First-principles data

We ran HSE06 hybrid DFT on a neutral aluminum antisite on the antimony site (site 4 of 4) in trigonal ordered Ga0.25Al0.75Sb in P3m1, No. 156 (32-atom host supercell) and found that its theoretical largest Eg near the Fermi energy is 0.572 eV and its theoretical highest occupied to lowest unoccupied eigenvalue gap is 0.000 eV. When Zn substituting for As (site 1 of 4) in anorpiment (As2S3) in P-1 (1 in 16) is calculated with r2SCAN+D3(BJ)-ATM+SOC, the theoretical largest Eg near the Fermi energy is 2.001 eV and the theoretical highest occupied to lowest unoccupied eigenvalue gap is 0.000 eV. As measured, undoped As2S3 (phase not stated) has a band gap of 2.5 eV (single crystal, indirect, optical absorption). When a zirconium-for-silver substitution in monoclinic Ag2CO3 in P2_1/m, No. 11 (on 1 of 12 sublattice sites) is calculated with optB88-vdW, the theoretical largest Eg near the Fermi energy is 0.297 eV and the theoretical highest occupied to lowest unoccupied eigenvalue gap is 0.000 eV. In the lab, undoped Ag2CO3 (monoclinic, P21/m) shows a band gap of 2.5 eV. We ran HSE12s on a selenium-for-iodine substitution in a sheet of RhClI2 (on 1 of 16 sublattice sites) and found that its theoretical largest Eg near the Fermi energy is 1.692 eV, its theoretical highest occupied to lowest unoccupied eigenvalue gap is 1.692 eV, its net spin magnetization integrated over the cell is 1 μ_B and its largest local spin magnetic moment μ_spin is 0.533 μ_B. When a selenium-for-chlorine substitution (12-fold site) in hexagonal Ba2SrCl6 in P-62m, No. 189 (on 1 of 36 sublattice sites) is calculated with r2SCAN meta-GGA, the theoretical largest Eg near the Fermi energy is 2.720 eV and the theoretical highest occupied to lowest unoccupied eigenvalue gap is 0.867 eV. When a sodium-for-lead substitution (site 2 of 2) in monoclinic Pb4Sn3Se7 in C2/m, No. 12 (on 1 of 12 sublattice sites) is calculated with BEEF-vdW, the theoretical largest Eg near the Fermi energy is 0.218 eV and the theoretical highest occupied to lowest unoccupied eigenvalue gap is 0.000 eV. When a neutral selenium antisite on the tellurium site in tetragonal Hg2Zn2Se3Te in P-4m2, No. 115 (32-atom host supercell) is calculated with HISS (remark: doubtful), the theoretical largest Eg near the Fermi energy is 0.807 eV. We ran HSE06 hybrid DFT on V substituting for Cd in wurtzite CdSe in P63mc (1 in 18) (remark: doubtful) and found that its theoretical largest Eg near the Fermi energy is 1.343 eV. Experimentally, undoped CdSe (hexagonal, P63mc) has a band gap of 1.7 eV. We ran HSE06 hybrid DFT on Y2InAlN4 in Pm and found that its theoretical largest Eg near the Fermi energy is 1.985 eV and its theoretical highest occupied to lowest unoccupied eigenvalue gap is 1.985 eV. We ran PBEsol+SOC on a neutral H vacancy (site 1 of 2) in α-CaB2H8 in Fddd (44-atom cell) and found that its theoretical largest Eg near the Fermi energy is 2.544 eV and its theoretical highest occupied to lowest unoccupied eigenvalue gap is 1.238 eV. We ran HISS on S substituting for Te (site 3 of 4) in Cd2ZnSeTe2 in P3m1 (1 in 16) and found that its theoretical largest Eg near the Fermi energy is 1.341 eV and its theoretical highest occupied to lowest unoccupied eigenvalue gap is 1.341 eV. When orthorhombic Na2SnBr4 in Cmmm, No. 65 is calculated with r2SCAN meta-GGA, the theoretical largest Eg near the Fermi energy is 2.957 eV and the theoretical highest occupied to lowest unoccupied eigenvalue gap is 2.957 eV. We ran r2SCAN meta-GGA on a hafnium-for-magnesium substitution in chalcopyrite MgSiAs2 (on 1 of 10 sublattice sites) and found that its theoretical largest Eg near the Fermi energy is 1.037 eV and its theoretical highest occupied to lowest unoccupied eigenvalue gap is 0.076 eV. Experiment gives undoped MgSiAs2 (I-42d) a band gap of 1.83 eV. When a titanium-for-vanadium substitution in monoclinic CaV2O6 in C2/m, No. 12 (on 1 of 6 sublattice sites) is calculated with HSE06 hybrid DFT, the theoretical largest Eg near the Fermi energy is 2.736 eV, the theoretical highest occupied to lowest unoccupied eigenvalue gap is 1.805 eV, the net spin magnetization integrated over the cell is 1 μ_B and the largest local spin magnetic moment μ_spin is 0.540 μ_B. We ran PBE0 on Te substituting for S (site 2 of 3) in Sn4Ge4S3Se5 in Pm (1 in 6) and found that its theoretical largest Eg near the Fermi energy is 1.777 eV and its theoretical highest occupied to lowest unoccupied eigenvalue gap is 1.777 eV. When W substituting for Ti in pyrochlore Lu2Ti2O7 in Fd-3m (1 in 8) is calculated with DD-PBE0, the theoretical largest Eg near the Fermi energy is 2.589 eV, the theoretical highest occupied to lowest unoccupied eigenvalue gap is 0.867 eV and the net spin magnetization integrated over the cell is 2 μ_B. We ran HSE06 hybrid DFT on monoclinic In3Ga3Al2Sb8 in Cm, No. 8 and found that its theoretical largest Eg near the Fermi energy is 0.411 eV and its theoretical highest occupied to lowest unoccupied eigenvalue gap is 0.411 eV. When Ta2Co2AlSb in I-42d is calculated with DFT-LDA, the theoretical largest Eg near the Fermi energy is 0.885 eV and the theoretical highest occupied to lowest unoccupied eigenvalue gap is 0.885 eV. When Na2YScSe4 in P2/m is calculated with DFT-LDA, the theoretical largest Eg near the Fermi energy is 1.427 eV and the theoretical highest occupied to lowest unoccupied eigenvalue gap is 1.427 eV. We ran mBEEF on rhombohedral AgBS2 in R3c, No. 161 and found that its theoretical largest Eg near the Fermi energy is 2.303 eV and its theoretical highest occupied to lowest unoccupied eigenvalue gap is 2.303 eV. We ran DD-RSH-CAM on tetragonal YSeF in P4/nmm, No. 129 and found that its theoretical largest Eg near the Fermi energy is 2.258 eV and its theoretical highest occupied to lowest unoccupied eigenvalue gap is 2.258 eV. When tetragonal Mg2SiTe4 in I-42m, No. 121 is calculated with DFT (PBEsol), the theoretical largest Eg near the Fermi energy is 1.490 eV and the theoretical highest occupied to lowest unoccupied eigenvalue gap is 1.490 eV. When a neutral germanium antisite on the titanium site in monoclinic TiGe3O8 in P2/m, No. 10 (48-atom host supercell) is calculated with HSE06 hybrid DFT, the theoretical largest Eg near the Fermi energy is 3.378 eV and the theoretical highest occupied to lowest unoccupied eigenvalue gap is 3.378 eV. When a neutral missing tellurium atom in vacancy-ordered double perovskite Cs2TeBr6 (36-atom host supercell) is calculated with HSE12s, the theoretical largest Eg near the Fermi energy is 2.082 eV and the theoretical highest occupied to lowest unoccupied eigenvalue gap is 2.082 eV. Experiment gives undoped Cs2TeBr6 (Fm-3m) an optical gap of 2.68 eV (powder, UV-visible absorption).